First-principles data

Na3U2NpS6 (C2/m) | r2SCAN | energy above hull 1 meV/atom | cohesive energy 4.83 eV/atom | states at Fermi level 0.09 per eV per atom | unenhanced Sommerfeld coefficient 2.4 mJ/(mol K²) | density 5.65 g/cm³ | formation energy with spin-orbit coupling -1.784 eV/atom
alpha-Sn$_{4}$Ir | r2SCAN | energy above hull 13 meV/atom | cohesive energy 4.20 eV/atom | states at Fermi level 0.25 per eV per atom | unenhanced Sommerfeld coefficient 2.95 mJ/(mol K²) | density 9.49 g/cm³ | formation energy with spin-orbit coupling -0.154 eV/atom [experiment: Sn4Ir (I41/acd): Sommerfeld coefficient = 5.5 mJ/(mol K²) (below 2.5 K, by specific heat, on a single crystal)]
Zn$_{3}$Ir (Pmmn, #59) | r2SCAN | energy above hull 9 meV/atom | cohesive energy 3.15 eV/atom | states at Fermi level 0.33 per eV per atom | unenhanced Sommerfeld coefficient 3.12 mJ/(mol K²) | density 11.79 g/cm³ | formation energy with spin-orbit coupling -0.254 eV/atom
Pd$_{3}$CuTe$_{6}$ (R3, #146) | r2SCAN | energy above hull 79 meV/atom | cohesive energy 3.20 eV/atom | states at Fermi level 0.52 per eV per atom | unenhanced Sommerfeld coefficient 12.2 mJ/(mol K²) | density 7.74 g/cm³ | formation energy with spin-orbit coupling -0.221 eV/atom
SnZr$_{4}$C$_{2}$ (Cmcm, #63) | r2SCAN | energy above hull 77 meV/atom | cohesive energy 6.68 eV/atom | states at Fermi level 0.39 per eV per atom | unenhanced Sommerfeld coefficient 6.37 mJ/(mol K²) | density 6.93 g/cm³ | formation energy with spin-orbit coupling -0.787 eV/atom
Ti$_{3}$CrS$_{6}$ (R-3, #148) | r2SCAN | energy above hull 2 meV/atom | cohesive energy 5.02 eV/atom | states at Fermi level 0.42 per eV per atom | unenhanced Sommerfeld coefficient 10.0 mJ/(mol K²) | density 3.64 g/cm³ [experiment: Cr0.3333TiS2 (alloy): Sommerfeld coefficient = 70 mJ/(mol K²)]
ReZrSi (P-62m, #189) | r2SCAN | energy above hull 0.0 meV/atom | cohesive energy 6.80 eV/atom | states at Fermi level 0.24 per eV per atom | unenhanced Sommerfeld coefficient 1.71 mJ/(mol K²) | density 10.56 g/cm³ | formation energy with spin-orbit coupling -0.812 eV/atom
Al$_{2}$CuSc (Cmcm, #63) | r2SCAN | energy above hull 0.0 meV/atom | cohesive energy 4.26 eV/atom | states at Fermi level 0.44 per eV per atom | unenhanced Sommerfeld coefficient 4.16 mJ/(mol K²) | density 4.15 g/cm³
Sc2Rh5AlB2 (P4/mbm) | r2SCAN | energy above hull 0.0 meV/atom | cohesive energy 6.14 eV/atom | states at Fermi level 0.25 per eV per atom | unenhanced Sommerfeld coefficient 5.9 mJ/(mol K²) | density 8.29 g/cm³
Ni2PtNpO8 (Cmmm) | r2SCAN+U | energy above hull 37 meV/atom | states at Fermi level 0.23 per eV per atom | unenhanced Sommerfeld coefficient 6.6 mJ/(mol K²) | density 8.39 g/cm³ | formation energy with spin-orbit coupling -1.629 eV/atom
Ga$_{8}$CoMg$_{2}$ (P4/mmm, #123) | r2SCAN | energy above hull 76 meV/atom | cohesive energy 2.88 eV/atom | states at Fermi level 0.35 per eV per atom | unenhanced Sommerfeld coefficient 9.0 mJ/(mol K²) | density 6.05 g/cm³
Co$_{2}$Se$_{2}$BrCl (Pmm2, #25) | r2SCAN+rVV10 | energy above hull 112 meV/atom | cohesive energy 3.52 eV/atom | states at Fermi level 0.16 per eV per atom | unenhanced Sommerfeld coefficient 2.28 mJ/(mol K²) | density 5.44 g/cm³
Fe$_{3}$YSi$_{2}$ (P6/mmm, #191) | r2SCAN | energy above hull 35 meV/atom | cohesive energy 5.03 eV/atom | states at Fermi level 0.20 per eV per atom | unenhanced Sommerfeld coefficient 2.82 mJ/(mol K²) | density 6.03 g/cm³
BiRu$_{2}$Sc$_{6}$ (Immm, #71) | r2SCAN | energy above hull 79 meV/atom | cohesive energy 4.82 eV/atom | states at Fermi level 0.90 per eV per atom | unenhanced Sommerfeld coefficient 19.17 mJ/(mol K²) | density 5.76 g/cm³ | formation energy with spin-orbit coupling -0.465 eV/atom
AlRu$_{3}$Si$_{2}$ (P4/mmm, #123) | r2SCAN | energy above hull 2 meV/atom | cohesive energy 6.04 eV/atom | states at Fermi level 0.23 per eV per atom | unenhanced Sommerfeld coefficient 3.18 mJ/(mol K²) | density 8.49 g/cm³
Sc$_{5}$La (R32, #155) | r2SCAN | energy above hull 75 meV/atom | cohesive energy 3.94 eV/atom | states at Fermi level 1.42 per eV per atom | unenhanced Sommerfeld coefficient 20.04 mJ/(mol K²) | density 3.78 g/cm³
Rh2BiSb (P21/c) | r2SCAN | energy above hull 2 meV/atom | cohesive energy 4.29 eV/atom | states at Fermi level 0.43 per eV per atom | unenhanced Sommerfeld coefficient 4.04 mJ/(mol K²) | density 11.11 g/cm³ | formation energy with spin-orbit coupling -0.321 eV/atom
Ir$_{2}$BaP$_{2}$ (I4/mmm, #139) | r2SCAN | energy above hull 28 meV/atom | cohesive energy 5.59 eV/atom | states at Fermi level 0.49 per eV per atom | unenhanced Sommerfeld coefficient 5.75 mJ/(mol K²) | density 9.70 g/cm³ | formation energy with spin-orbit coupling -0.960 eV/atom
Cu$_{5}$Pt$_{6}$Ti (Cmmm, #65) | r2SCAN | energy above hull 0.0 meV/atom | cohesive energy 5.28 eV/atom | states at Fermi level 0.38 per eV per atom | unenhanced Sommerfeld coefficient 10.7 mJ/(mol K²) | density 15.49 g/cm³ | formation energy with spin-orbit coupling -0.408 eV/atom
Sr2Rh4PdSb3 (P-4m2) | r2SCAN | energy above hull 16 meV/atom | cohesive energy 4.40 eV/atom | states at Fermi level 0.79 per eV per atom | unenhanced Sommerfeld coefficient 18.5 mJ/(mol K²) | density 8.29 g/cm³ | formation energy with spin-orbit coupling -0.686 eV/atom
La7ZnP2 (Pmc21) | r2SCAN+rVV10 | energy above hull 30 meV/atom | cohesive energy 4.61 eV/atom | states at Fermi level 0.70 per eV per atom | unenhanced Sommerfeld coefficient 16.5 mJ/(mol K²) | density 6.08 g/cm³
TiV5Ir2 (P-4m2) | r2SCAN | energy above hull 20 meV/atom | cohesive energy 5.86 eV/atom | states at Fermi level 0.57 per eV per atom | unenhanced Sommerfeld coefficient 10.72 mJ/(mol K²) | density 10.36 g/cm³ | formation energy with spin-orbit coupling -0.577 eV/atom
IrFe$_{2}$O$_{6}$ (P4$_{2}$/mnm, #136) | r2SCAN+U | energy above hull 25 meV/atom | states at Fermi level 0.39 per eV per atom | unenhanced Sommerfeld coefficient 8.28 mJ/(mol K²) | density 7.06 g/cm³ | formation energy with spin-orbit coupling -1.294 eV/atom
GaInAu (F-43m, #216) | r2SCAN | energy above hull 33 meV/atom | cohesive energy 3.12 eV/atom | states at Fermi level 0.30 per eV per atom | unenhanced Sommerfeld coefficient 2.16 mJ/(mol K²) | density 9.83 g/cm³ | formation energy with spin-orbit coupling -0.257 eV/atom
Cu$_{2}$Rh$_{3}$Sb (P-3m1, #164) | r2SCAN | energy above hull 0.0 meV/atom | cohesive energy 4.65 eV/atom | states at Fermi level 0.66 per eV per atom | unenhanced Sommerfeld coefficient 9.36 mJ/(mol K²) | density 11.02 g/cm³ | formation energy with spin-orbit coupling -0.207 eV/atom
Ga$_{3}$InZn$_{4}$Ba$_{2}$ (P-4m2, #115) | r2SCAN | energy above hull 43 meV/atom | cohesive energy 2.47 eV/atom | states at Fermi level 0.44 per eV per atom | unenhanced Sommerfeld coefficient 10.3 mJ/(mol K²) | density 6.27 g/cm³
NbTe$_{3}$ (P2$_{1}$/m, #11) | r2SCAN+rVV10 | energy above hull 57 meV/atom | cohesive energy 3.96 eV/atom | states at Fermi level 0.35 per eV per atom | unenhanced Sommerfeld coefficient 3.32 mJ/(mol K²) | density 7.22 g/cm³ | formation energy with spin-orbit coupling -0.385 eV/atom
FeCo$_{2}$Se$_{4}$ (C2/m, #12) | r2SCAN | energy above hull 64 meV/atom | cohesive energy 3.76 eV/atom | states at Fermi level 0.27 per eV per atom | unenhanced Sommerfeld coefficient 4.41 mJ/(mol K²) | density 6.67 g/cm³
RuNiLa$_{2}$ (P2$_{1}$/m, #11) | r2SCAN | energy above hull 44 meV/atom | cohesive energy 4.95 eV/atom | states at Fermi level 0.38 per eV per atom | unenhanced Sommerfeld coefficient 3.64 mJ/(mol K²) | density 7.85 g/cm³
Ba2AgAu4In3 (P-4m2) | r2SCAN | energy above hull 35 meV/atom | cohesive energy 3.36 eV/atom | states at Fermi level 0.50 per eV per atom | unenhanced Sommerfeld coefficient 11.9 mJ/(mol K²) | density 9.65 g/cm³ | formation energy with spin-orbit coupling -0.586 eV/atom
VZr$_{4}$Se$_{8}$ (C2/m, #12) | r2SCAN | energy above hull 0.0 meV/atom | cohesive energy 5.18 eV/atom | states at Fermi level 0.37 per eV per atom | unenhanced Sommerfeld coefficient 11.4 mJ/(mol K²) | density 5.67 g/cm³
Zn$_{3}$Pd$_{8}$As$_{2}$ (Cmmm, #65) | r2SCAN | energy above hull 77 meV/atom | cohesive energy 3.70 eV/atom | states at Fermi level 0.24 per eV per atom | unenhanced Sommerfeld coefficient 7.4 mJ/(mol K²) | density 9.78 g/cm³